Calculated properties

r2SCAN meta-GGA gives La3PtGe2 in Pnma an energy above hull of 27 meV/atom, a cohesive energy of 5.26 eV/atom, a states at Fermi level of 0.35 per eV per atom, an unenhanced Sommerfeld coefficient of 4.98 mJ/(mol K²), a density of 7.62 g/cm³ and a formation energy with spin-orbit coupling of -1.050 eV/atom.
r2SCAN meta-GGA predicts that Sm10Au3As8O10 in #87 (remark: 4f levels left out) has an energy above hull of 0.0 meV/atom, a states at Fermi level of 0.05 per eV per atom, an unenhanced Sommerfeld coefficient of 3.7 mJ/(mol K²), a density of 7.90 g/cm³ and a formation energy with spin-orbit coupling of -2.440 eV/atom.
PBEsol+DMFT predicts that ScLaRu2Sn2 in #99 has an electronic heat capacity coefficient γ of 9.000 mJ/(mol K²).
PBEsol+DMFT at 600 K with a fixed double counting gives V3MnFe2 in #123 (double counting: fixed, bands: pbesol, kelvin: 600) a magnetic ions' share of the states at the poorer edge of the gap by DMFT, taken as 0 if there is no gap or a wide band sets it of 0.00 % and an electronic heat capacity coefficient by DMFT of 60.6 mJ/(mol K²).
r2SCAN meta-GGA predicts that Ti3GeO8 in #21 has a mean linear thermal expansion coefficient at 300 K of 3.789 10⁻⁶/K, a mean Grüneisen parameter at 300 K of 0.832, a heat capacity at constant pressure at 300 K of 216.8 J/(mol K) and an entropy at 298.15 K of 186.4 J/(mol K).
r2SCAN meta-GGA gives Ti5ZnGa4 in #123 an energy above hull of 15 meV/atom, a cohesive energy of 4.10 eV/atom, a states at Fermi level of 0.51 per eV per atom, an unenhanced Sommerfeld coefficient of 12.1 mJ/(mol K²) and a density of 6.27 g/cm³.
r2SCAN meta-GGA gives LaNiRhGaSb in P4/nmm an energy above hull of 101 meV/atom, a cohesive energy of 4.69 eV/atom, a states at Fermi level of 0.60 per eV per atom, an unenhanced Sommerfeld coefficient of 7.05 mJ/(mol K²), a density of 8.48 g/cm³ and a formation energy with spin-orbit coupling of -0.807 eV/atom.
PBEsol+DMFT at 600 K with a fixed double counting, paramagnetic gives B20 CoSi in P213 (double counting: fixed, bands: pbesol, kelvin: 600) a paramagnet's gap by DMFT of 0.0 eV, a mass enhancement by DMFT of 1.32, an electronic heat capacity coefficient γ by DMFT, per formula unit of 1.0 mJ/(mol K²), a paramagnet's largest lasting local moment along one axis by DMFT of 0.06 μB and a largest instantaneous local moment along one axis by DMFT of 1.32 μB. When CoSi (P213) is measured, the Sommerfeld coefficient is 1 mJ/(mol K²) (at a low temperature, from the heat capacity, on a single crystal).
r²SCAN+U gives Bi2MgCoO6 in #14 an energy above hull of 76 meV/atom, a states at Fermi level of 0.33 per eV per atom, an unenhanced Sommerfeld coefficient of 7.9 mJ/(mol K²), a density of 8.74 g/cm³ and a formation energy with spin-orbit coupling of -1.464 eV/atom.
r²SCAN+rVV10 predicts that glassy 83SnO2-11.7In2O3-5.3Ga2O3 (mol%) (remark: a learned potential made the glass) has a vibrational entropy at 300 K of 2.39 k_B per atom and a zero-point energy of 67.7 meV/atom.
r2SCAN meta-GGA gives CdO in P42/mnm a lowest optical phonon at the zone centre (negative if imaginary) of 30.63 cm⁻¹, a mean Grüneisen parameter at 300 K of -0.069, a heat capacity at constant pressure at 300 K of 42.46 J/(mol K) and an entropy at 298.15 K of 58.48 J/(mol K). Experiment gives CdO (rock-salt) a standard entropy of 54.8 J/(mol K) (298 K). Experiment gives CdO (rock-salt, Fm-3m) a heat capacity of 43.4 J/(mol K).
PBEsol+DMFT gives Ti2Pd2Sn in #166 an electronic heat capacity coefficient γ of 22.525 mJ/(mol K²).
r2SCAN meta-GGA gives LaCu2Si2 in #139 an electron phonon coupling lambda of 0.29, a three lowest branches share of lambda of 35 %, a superconducting temperature of 0.00 K, a superconducting temperature anisotropic of 0.00 K, a Sommerfeld coefficient with phonon enhancement of 4.3 mJ/(K² mol of formula units) and a states of both spins at Fermi level of 0.28 per eV per atom. Measurements on it find a Sommerfeld coefficient of 4 mJ/(mol K²) (ThCr2Si2 type, approximate).
r2SCAN meta-GGA gives Hf2Ni9Te in #123 an energy above hull of 100 meV/atom, a cohesive energy of 5.03 eV/atom, a states at Fermi level of 0.37 per eV per atom, an unenhanced Sommerfeld coefficient of 10.4 mJ/(mol K²), a density of 11.05 g/cm³ and a formation energy with spin-orbit coupling of -0.289 eV/atom.
r2SCAN meta-GGA gives ScHfZn in I4mm an energy above hull of 75 meV/atom, a cohesive energy of 4.15 eV/atom, a states at Fermi level of 0.84 per eV per atom, an unenhanced Sommerfeld coefficient of 5.97 mJ/(mol K²), a density of 8.05 g/cm³ and a formation energy with spin-orbit coupling of -0.198 eV/atom.
r2SCAN meta-GGA gives La2Zn3Sn3 in #47 an energy above hull of 183 meV/atom, a cohesive energy of 3.17 eV/atom, a states at Fermi level of 0.44 per eV per atom, an unenhanced Sommerfeld coefficient of 8.32 mJ/(mol K²), a density of 7.00 g/cm³ and a formation energy with spin-orbit coupling of -0.414 eV/atom.